Simulation summary

According to r²SCAN+U, orthorhombic BiMo2F11 in Ibam has a calculated band gap E_g of 2.58 eV.
According to DFT-PBEsol, triclinic Cu2HgSiSeTe3 in P1 has a calculated band gap E_g of 0.00 eV.
According to DFT-HSE06, monoclinic Ra2Ti3Nb4O18 in P21/c has a calculated band gap E_g of 4.30 eV.
According to DFT-HSE06, AgTi4 in I4/mmm (on the lattice of AgAl4) has a calculated band gap E_g of 0.00 eV.
At the DFT-HSE06 level, monoclinic calcium thiosilicate (Ca2SiS4) in P21/m shows a calculated band gap E_g of 3.54 eV.
At the DFT-HSE06 level, CdZn4Te5 in P3m1 shows a calculated band gap E_g of 1.86 eV.
At the GLLB-SC level, orthorhombic In3AlP4 in Pmm2 (at the lattice parameters of In3AlAs4) shows a calculated band gap E_g of 1.36 eV. Measurements on In3AlP4 (alloy, P63mc) find a band gap of 2.05 eV (nanostructure, 300 K, cathodoluminescence).
According to HSE06 with spin-orbit coupling, rocksalt lead selenide has a calculated band gap E_g of 0.15 eV. As measured, it has a band gap of 0.27 eV (cubic, 300 K).
According to GW (G₀W₀@r²SCAN), trigonal SrSiTeO6 in P312 has a calculated band gap E_g of 6.59 eV.
At the HSEsol level, tetragonal TaTiRh4Al6 in I4/mmm shows a calculated band gap E_g of 0.00 eV.
At the DFT-HSE06 level, triclinic La2Ta2(PO4)4(SO4)(SeO4) in P1 shows a calculated band gap E_g of 4.71 eV.
At the DFT-HSE06 level, rhombohedral Li3NdSe3 in R-3 (remark: 4f levels left out) shows a calculated band gap E_g of 3.21 eV.
At the DFT-r2SCAN level, monoclinic ZrAu9 in C2/m shows a calculated band gap E_g of 0.00 eV.
At the HISS level, rhombohedral NiZrF6 in R-3 shows a calculated band gap E_g of 7.95 eV.
According to DFT-HSE06, CaSnSiS4 in P21/m has a calculated band gap E_g of 2.57 eV.
At the mBEEF level, trigonal In4Al2P3Sb3 in P3m1 (-0.8% uniaxial strain parallel to [11-20]) shows a calculated band gap E_g of 0.00 eV.
According to DFT-HSE06, monoclinic K2UBr4F2 in C2/m has a calculated band gap E_g of 3.37 eV.
At the DFT-HSE06 level, AgFe2Br6Cl2 in P-1 shows a calculated band gap E_g of 1.06 eV.
At the DFT-HSE06 level, tetragonal La3PtTe2 in I4/mmm shows a calculated band gap E_g of 0.00 eV.
According to DFT-HSE06, trigonal SrRuFeO6 in P312 has a calculated band gap E_g of 1.79 eV.
According to DFT-HSE06, CuIn3Bi3 in Fmm2 has a calculated band gap E_g of 0.00 eV.
At the DFT-HSE06 level, monoclinic LiAgInF5 in C2/c shows a calculated band gap E_g of 4.10 eV.
At the DFT-HSE06 level, tetragonal Fr2RaU2O7 in I4/mmm shows a calculated band gap E_g of 3.75 eV.
According to HISS, the (11-20) facet of trigonal AgCu4Al3 in P3m1 (film 4.1 angstroms in thickness) has a calculated band gap E_g of 0.00 eV.
According to DD-r²SCANH with spin-orbit coupling, Cu3HgI3 in C2/m has a calculated band gap E_g of 3.28 eV.
At the DFT-HSE06 level, MgZnSc3SbS8 in P21/m shows a calculated band gap E_g of 2.13 eV.
At the DFT-HSE06 level, tetragonal Nb2MnAu9 in P4/mmm shows a calculated band gap E_g of 0.00 eV.
At the DFT-HSE06 level, cubic MoFe3 in Pm-3n shows a calculated band gap E_g of 0.00 eV.
According to rVV10, tetragonal Sb3S2 in I4/mmm has a calculated band gap E_g of 0.00 eV.
At the DFT-HSE06 level, monoclinic Ni2RhTe2 in P21/m shows a calculated band gap E_g of 0.00 eV.
At the r²SCAN+rVV10 level, orthorhombic CaCuScTe3 in Cmcm shows a calculated band gap E_g of 0.45 eV.
According to vdW-DF-C09, cubic CaMgLaGa in F-43m has a calculated band gap E_g of 0.00 eV.